C18H10Cl2O2S2 (P-1), under 4 GPa pressure
functional: HSE06+D3
atomic volume: 9.5 A^3/atom
expt.: C18H10Cl2O2S2 (P-1) at ambient pressure: volume 11.20 Å³/atom (130 K, diffraction)